Calculated properties

monoclinic AgSnTe3 [C2/m]; r2SCAN+rVV10; volume per atom 31.7 Å³ per atom
monoclinic NbRh [P2/m], at 3 GPa; DFT (PBEsol); volume per atom 15.2 Å³ per atom; vs observed: NbRh (P4/mmm) at ambient pressure: volume 15.38 Å³/atom (diffraction)
cubic Li2InSb [Fm-3m]; r2SCAN+rVV10; volume per atom 20.7 Å³ per atom
hexagonal TmZr5 [P-62m]; r2SCAN meta-GGA; volume per atom 24.3 Å³ per atom
cubic tellurium (Te) [Pm-3m], at 3 GPa; HSE06 hybrid DFT; volume per atom 30.1 Å³ per atom; vs observed: Te (P3221) at ambient pressure: volume 33.77 Å³/atom (diffraction)
tetragonal Sc5IrAg4 [P4/mmm]; r2SCAN meta-GGA; volume per atom 19.2 Å³ per atom
orthorhombic NbWB [Cmcm]; r2SCAN meta-GGA; volume per atom 12.9 Å³ per atom
hexagonal YCuSn [P6_3mc]; r2SCAN meta-GGA; volume per atom 21.5 Å³ per atom
CoB [Pnma]; DFT (PBEsol); volume per atom 7.5 Å³ per atom; vs observed: volume 7.86 Å³/atom (diffraction)
rhombohedral ordered SnS0.25Se0.25Te0.5 [R-3m]; r2SCAN+rVV10; volume per atom 28.4 Å³ per atom
orthorhombic VPd2 [Immm]; MEAM (force field); volume per atom 14.4 Å³ per atom; vs observed: volume 14.18 Å³/atom (diffraction)
tetragonal TiCu2Al [P4mm]; DFT (PBEsol); volume per atom 13.4 Å³ per atom; vs observed: TiCu2Al (Fm-3m): volume 13.66 Å³/atom (diffraction)
cubic calcium metasilicate perovskite [Pm-3m]; r2SCAN meta-GGA; volume per atom 9.1 Å³ per atom; vs observed: CaSiO3 (P-1): volume 13.36 Å³/atom (diffraction)
Y2NiSnSe6 [P21/c]; r2SCAN meta-GGA; volume per atom 22.8 Å³ per atom
Sn3Ge [P-4]; r2SCAN meta-GGA; volume per atom 33.0 Å³ per atom
Sc6Al2CN [Fm-3m]; r2SCAN meta-GGA; volume per atom 17.6 Å³ per atom